First-principles data

Crystal  Symmetry  Case  Method  Result  observed
hexagonal OSTi2  P63/mmc  -  DFT-PBE  net magnetic moment μ 0.00 μB per atom  -
hexagonal lanthanum oxysulphide  -  (0001) biaxial strain, ε = +4.5%  PET-OMAD-S+D3(BJ) (machine-learned potential)  atomic volume 20.0 Å³/atom  unstrained La2O2S (P-3m1): volume = 19.70 Å³/atom (diffraction)
trigonal Be4C4HfSc  P-3m1  -  r²SCAN+rVV10  atomic volume 9.1 Å³/atom  -
cubic FNSi  P213  -  DFT-HSE06  calculated VBM–CBM gap 5.31 eV  -
monoclinic Cl4CrNa2  P21/c  -  r²SCAN+U  calculated VBM–CBM gap 1.87 eV  -
cubic RbW  Pm-3m  -  PW91  atomic volume 27.7 Å³/atom  -
tetragonal Ba2P2Pb  P-4m2  -  MACE-MPA-0 (machine-learned potential)  atomic volume 33.9 Å³/atom  -
delafossite AgLuO2  R-3m  -  DFT-r2SCAN  largest principal effective mass of holes 1.18 m_e; separation ΔE between the top valence band and the next lower band at the hole band edge 0.69 eV; minimum energy separation to the next conduction band for states near the CBM 3.86 eV; smallest energy separation to the next band among states near the valence band maximum 0.59 eV; splitting between the spin-up and spin-down conduction band minima 0.00 eV; splitting between the spin-up and spin-down valence band maxima 0.00 eV  -
rhombohedral BrCrLi2Se2  R-3m  -  r²SCAN+rVV10  atomic volume 18.6 Å³/atom  -
defect chalcopyrite Al2HgSe4  -  -  DFT-PBEsol  calculated VBM–CBM gap 1.46 eV  -
rhombohedral I2KRb  R-3m  -  r²SCAN+rVV10  enthalpy of formation -1.70 eV/atom  -
LuOF  R-3m  -  rev-vdW-DF2  mass density 8.28 g/cm3; E_hull (compound itself excluded from the hull) 114 meV per atom  -